r2SCAN shifted to the HSE06 gap gives monoclinic BaAu$_2$(SO$_4$)$_4$ (space group C2/m) a n (λ = 589 nm, E at 21° to a) of 1.63, a n(589 nm) at 44° from c of 1.88 and a b-axis refractive index at 589 nm of 1.95.
DFT-r2SCAN predicts that CsRbAuF6 (space group Cm) has a m$_e$* along a of 6.0 mₑ and an electron mass parallel to the b-axis of 10 mₑ.
DFT-r2SCAN predicts that TbPtSi (space group Pnma) has a second-order elastic constant C$_{11}$ of 199 GPa, a second-order elastic constant C$_{12}$ of 80.1 GPa, a second-order elastic constant C$_{13}$ of 93.1 GPa, a second-order elastic constant C$_{22}$ of 252 GPa, a second-order elastic constant C$_{23}$ of 124 GPa and a second-order elastic constant C$_{33}$ of 218 GPa.
DFT-r2SCAN predicts that rhombohedral AgPd$_2$Rh$_3$Se$_8$ (space group R3m) has an absorptive part ε$_2$ of the interband dielectric function averaged from 800 to 2500 nm of 19.
r2SCAN + SOC gives KPt2S3 (space group R-3m) (remark: The undoped crystal's own electrons and holes change the coefficient by 10 μV/K or more up to 10¹⁸ per cm³ at 900 K, and the second set's often at heavier doping and lower temperature too. Those values hang on the gap, and on giving electrons and holes the same relaxation time. r2SCAN usually makes a gap too narrow. HSE06 gives these bands a gap of 2.03 eV) an intrinsic σ/τ along the a axis at 900 K of 0.0076 ×10¹⁸ per Ω m s and a relaxation-time-normalized electrical conductivity of the undoped crystal parallel to the c axis at 900 K of 0.0029 ×10¹⁸ per Ω m s.
PBEsol+D3(BJ) gives monoclinic Rb$_3$NaAu$_2$Bi$_2$ (space group Pm) a computed smallest direct gap of 0.671 eV.
DFT-r2SCAN gives monoclinic La$_3$Mg$_7$Al$_4$ (space group C2/m) a second-order elastic constant C$_{46}$ of -3.8 GPa.
DFT-r2SCAN gives monoclinic Na$_2$Sc$_3$Cl$_8$ (space group Cm) an E$_f$ of -2.16 eV atom⁻¹.
r2SCAN+rVV10 gives orthorhombic Cu$_2$SnTe$_3$ (space group Fdd2) a centre of gravity of the occupied Te 5s states with respect to the Fermi energy of -12.06 eV, a Te 5p orbital occupancy per atom of 4.5 and a centre of gravity of the occupied Te 5p states with respect to the Fermi energy of -3.62 eV.
In the lab, HgTe (F-43m) shows a volume of 33.85 Å³/atom (diffraction). Stillinger-Weber (force field) predicts that orthorhombic HgTe (space group Pmmn) has a cell volume per atom of 38.8 A^3/atom.
G₀W₀@r2SCAN, before the exciton predicts that Mg3TeO6 (space group R-3) has a computed fundamental gap from G0W0 without electron–hole interaction of 6.41 eV.
DFT-r2SCAN gives orthorhombic SrCaAuZn (space group Amm2) a plasma frequency ω$_p$ of 4.04 eV, an rms electron group velocity at E$_F$ of 5.46 ×10⁵ m/s, a ρλ of 18.6 ×10⁻¹⁶ Ω m², an ω$_p$,min of 3.07 eV, a maximum Drude plasma frequency of 4.86 eV and a ρλ product along the best axis of 14.0 ×10⁻¹⁶ Ω m².
DFT-r2SCAN predicts that tetragonal Sc$_5$PdAu$_4$ (space group P4/mmm) has a ρλ figure of merit along the worst transport axis of 13.1 ×10⁻¹⁶ Ω m².
DFT-HSE06 gives substitutional Co on the Zn site ($\mathrm{Co_{Zn}}$) in monoclinic ZnMo$_2$O$_7$ (space group P2$_1$) an E(+/0) - E$_{VBM}$ of 1.52 eV, a donor ionization energy (+/0) of 3.34 eV, an acceptor ionization energy (0/-) of 4.81 eV and an E$_{CBM}$ - E(0/-) of 0.04 eV.
DFT (LDA) predicts that tetragonal BaYSe$_2$Cl (space group P4/mmm) has an elastic stiffness constant C$_{13}$ of 15.10 GPa, an elastic stiffness constant C$_{33}$ of 134.9 GPa, an elastic stiffness constant C$_{44}$ of 12.92 GPa, an isotropic Poisson ratio (VRH) of 0.295, a polycrystalline longitudinal elastic wave velocity v$_l$ of 4.323 km s⁻¹ and a v$_t$ (polycrystal) of 2.330 km s⁻¹.
DFT-r2SCAN gives rhombohedral CaCo$_2$Si (space group R-3m) a minimum cobalt–silicon bond distance d$_{min}$ of 2.34 Å and a minimum calcium–cobalt bond distance d$_{min}$ of 2.75 Å.